crystal; space group; system; method; remark; result; expt.
Nb2FeCo3; P63/mmc; -; r2SCAN; -; net spin moment 0.00 μB per atom; -
SmNaP4O12; P2_1/c, No. 14; -; r2SCAN shifted to the HSE06 gap; -; "static index of refraction (electronic only) 1.60; optical permittivity ε_opt 2.56; real refractive index (589 nm) 1.61; optical birefringence (λ → ∞) 0.032; 589 nm birefringence 0.033; Abbe number V_d 78"; -
CuSiO3; R-3, No. 148; -; PET-OMat-S (machine-learned potential); -; average volume per atom 9.2 Å³/atom; -
ordered In0.5Ga0.5Te; Pnnm, No. 58; interstitial hydrogen; the study of a defect (r2SCAN+rVV10, against HSE06's band edges); -; defect formation enthalpy at mid-gap E_F under the growth conditions most favourable to the defect 1.56 eV; -
CoBiBa2O6; I4/mmm, No. 139; -; r2SCAN+U; -; "bulk modulus divided by modulus of rigidity 1.57; longitudinal sound velocity 5.41 km s⁻¹; transverse wave speed c_T 3.18 km s⁻¹; average acoustic velocity 3.52 km s⁻¹; Debye characteristic temperature 433 K; κ_L,min 1.1 W m⁻¹ K⁻¹"; -
ZnP4; P2_1/c, No. 14; -; r2SCAN; has imaginary modes; "optical permittivity ε_opt 12.8; optical refractive index 3.58; refractive index anisotropy (Δn) 0.301; sub-bandgap reflectance 0.318; optical polarizability 17.5 Å³ per formula unit; highest polar longitudinal optical phonon frequency 473 cm-1"; -
TbBS3; Pna2_1, No. 33; -; r2SCAN; -; "electron effective mass along a 1.9 m_e; effective mass of electrons along the crystallographic b axis 2.1 m_e; electron m* (∥ c) 2.9 m_e"; -
Al4Ga2Ca; Cmmm, No. 65; -; r2SCAN; -; "Ga quadrupolar coupling constant C_Q (absolute value) 5.88 MHz; position of the highest-frequency peak in the gallium NQR spectrum 2.98 MHz"; -
WCa3O6; R-3, No. 148; electron transport; r2SCAN+SOC; -; "thermoelectric power (TEP) at 300 K with doping of 1e+18 per cubic centimetre -670 uV/K; thermoelectric power (TEP) at 300 K with doping of 1e+19 per cubic centimetre -472 uV/K; thermoelectric power (TEP) at 300 K with doping of 1e+20 per cubic centimetre -276 uV/K; thermoelectric power (TEP) at 300 K with doping of 1e+21 per cubic centimetre -94 uV/K"; -
LaSi/Si (001) metal-semiconductor junction; -; -; r2SCAN; -; areal energy density of the interface 0.630 J m-2; -
AgTi; P-3m1, No. 164; 2:2 superlattice; rMS-RPBEl; -; average volume per atom 17.4 Å³/atom; AgTi (P4/mmm): volume = 17.17 Å³/atom (diffraction)
Mo2WSe6; Cm; at 0.5 GPa; rVV10; -; min. optical phonon freq. at Γ (imag. as negative) 106.9 cm-1; -
Fr2MnCl4; I4/mmm; -; r2SCAN+U+rVV10; -; absolute value of the spin moment μ_S at the Mn site (SOC included) 4.47 μB; -
CrTa2S6; C2/m; -; r2SCAN+rVV10; -; "monolayer total magnetic moment 2.5 μB per formula unit; layer thickness between outermost atomic planes 2.92 Å; strain ε of the layer when freed from the bulk 0.0 %; d_interlayer (bulk) 6.01 Å; shortest interatomic distance between layers 3.63 Å"; -
Al6Ru5Mn; Cmmm, No. 65; -; r2SCAN; -; maximum spin moment within an atomic sphere 3.53 μB; -
Mo4O11; Cc, No. 9; -; r2SCAN+U; -; average volume per atom 15.4 Å³/atom; Mo4O11 (Pna21): volume = 15.03 Å³/atom (diffraction)
MnPtGa; P-62m; -; r2SCAN; -; "μ_Mn 3.96 μB; μ_Ga -0.08 μB"; -
OsTiP; P-62m, No. 189; (11-21) slab; r2SCAN+rVV10; -; surface energy σ 1.99 J m-2; -
GaNi2Ti2Sb; I-42d, No. 122; evaluated at temperature T = 600 K; r2SCAN; -; "median phonon MFP for thermal transport 33 nm; median v_g (heat carriers) 3.2 km s⁻¹; median lifetime of heat-carrying phonons 9.3 ps"; -
Ga10NiPr3; Pmmm, No. 47; -; r2SCAN; -; "Tc for a Coulomb pseudopotential of 0.10 with 4f moments neglected 0.39 K; Tc for a Coulomb pseudopotential of 0.16 with 4f moments neglected 0.00 K"; -
pentlandite-type Co9Se8; -; -; r2SCAN; -; average volume per atom 16.6 Å³/atom; -
TiFeIr6; P4/mmm; -; r2SCAN; -; "mean atoms-in-molecules (AIM) charge on Ti 1.64 e; mean atoms-in-molecules (AIM) charge on Fe 0.92 e; mean atoms-in-molecules (AIM) charge on Ir -0.43 e"; -
Be6Ir5Li; Immm, No. 71; -; r2SCAN; -; "ħω_p (intraband, unscreened) 5.54 eV; lowest bare plasma energy over all polarisations 4.71 eV; −ε_1/ε_2 at 633 nm 0.04; α_s (opaque sample) 39 %; visible light transmission (VLT) through a 10 nm film 27 %; width of the energy range where the principal components of Re ε differ in sign 0.00 eV"; -
a-Si27Sr9.5O63.5; -; -; r2SCAN+rVV10; "a learned potential made the glass; this method failed its lab check; its conductivities tend to be low"; κ_AF(600 K) 0.822 W m⁻¹ K⁻¹; -